We ran DFT-r2SCAN on MnN (Pmmn) and found that its mean atomic volume is 11.7 Å^3/atom.
We ran DFT-r2SCAN on LiYbPb (P-6m2) and found that its mean atomic volume is 24.7 Å^3/atom. Experiment gives LiYbPb (P-6m2) a volume of 25.42 Å³/atom (293 K, diffraction).
We ran DFT-HSE06 on BiClF7Sb (P-1) and found that its mean atomic volume is 18.3 Å^3/atom.
We ran vdW-DF-cx on beta-Ag2CdI4 (I-42m) (-2.4% (100) biaxial strain) and found that its mean atomic volume is 34.5 Å^3/atom.
We ran DFT-r2SCAN on CuF3Fr (I4/mcm) and found that its mean atomic volume is 17.5 Å^3/atom.
When ordered CaS0.5Te0.5 (R3m) is calculated with DFT-r2SCAN, the mean atomic volume is 37.2 Å^3/atom.
When GaN (P42/mnm) is calculated with DFT-PBEsol, the mean atomic volume is 11.9 Å^3/atom. As measured, GaN (P63mc) has a volume of 11.52 Å³/atom (diffraction).
We ran DFT-r2SCAN on As3GaIn3N (P3m1) and found that its mean atomic volume is 23.6 Å^3/atom.
When Ba2PtRhO6 (C2/m) is calculated with DFT-r2SCAN, the mean atomic volume is 13.9 Å^3/atom.
When Ga2O3 (R3m) is calculated with DFT-r2SCAN, the mean atomic volume is 10.3 Å^3/atom. Experiment gives Ga2O3 (C2/m) a volume of 10.44 Å³/atom (273 K, diffraction).
When Br2Cl2MgRb2 (I4/mmm) is calculated with DFT (LDA), the mean atomic volume is 28.9 Å^3/atom.
When CuO3Sr2 (Immm) is calculated with DFT-r2SCAN, the mean atomic volume is 14.5 Å^3/atom. Experimentally, CuO3Sr2 (Immm) has a volume of 14.54 Å³/atom (diffraction).
We ran DFT-r2SCAN on Zr3SnO4F6 (Fm-3m) and found that its mean atomic volume is 11.6 Å^3/atom.
When BaCo4P8Sr (P4/mmm) (at 6 gigapascals) is calculated with DFT-r2SCAN, the mean atomic volume is 16.0 Å^3/atom.
When Nb2Se6Ti (C2/m) is calculated with r²SCAN+D3(BJ), the mean atomic volume is 22.4 Å^3/atom.
When Ni4Pt3Si (P4/mmm) (at 9 gigapascals) is calculated with DFT-PBEsol, the mean atomic volume is 11.8 Å^3/atom.
When Mg5Zn2 (C2/c) is calculated with DFT-r2SCAN, the mean atomic volume is 20.2 Å^3/atom.
When Ba2HfO4 (Pbam) is calculated with DFT-r2SCAN, the mean atomic volume is 16.8 Å^3/atom.
When AlBAs2 (P-4m2) (+0.75% biaxial strain in the (001) plane) is calculated with r²SCAN+D3(BJ), the mean atomic volume is 18.0 Å^3/atom.
We ran r²SCANh on TiPoO4 (P21) and found that its mean atomic volume is 12.0 Å^3/atom.
When Ag4La3Sc (P4/mmm) is calculated with DFT-r2SCAN, the mean atomic volume is 25.5 Å^3/atom.
When BaOSb2Sr3 (I4mm) is calculated with r²SCAN+rVV10, the mean atomic volume is 31.6 Å^3/atom.
When BRu3 (Cmcm) is calculated with DFT-PBEsol, the mean atomic volume is 11.5 Å^3/atom.
When Ga3Ge2MnSc3 (P-62m) is calculated with DFT-r2SCAN, the mean atomic volume is 17.3 Å^3/atom.
We ran r²SCAN+U on FMn6O11 (Amm2) and found that its mean atomic volume is 9.5 Å^3/atom.
We ran DFT-r2SCAN on AgNbF6 (P42/mcm) and found that its mean atomic volume is 14.6 Å^3/atom.
When Mg3S2SeTe3Zn3 (Cm) is calculated with DFT-r2SCAN, the mean atomic volume is 26.4 Å^3/atom.
We ran DFT-r2SCAN on AsN4Ti6 (Cmcm) and found that its mean atomic volume is 11.2 Å^3/atom.
When PdTi3 (I4/mmm) is calculated with DFT-r2SCAN, the mean atomic volume is 16.2 Å^3/atom.
When GaLaN5Sc3 (R3m) is calculated with DFT-PBEsol, the mean atomic volume is 12.0 Å^3/atom.
We ran PET-OMAD-S+D3(BJ) (machine-learned potential) on half-Heusler IrSbTi (uniaxial [110] strain of +2.4%) and found that its mean atomic volume is 18.6 Å^3/atom.
When AgCu3Sc4 (P4/mmm) is calculated with DFT-r2SCAN, the mean atomic volume is 17.7 Å^3/atom.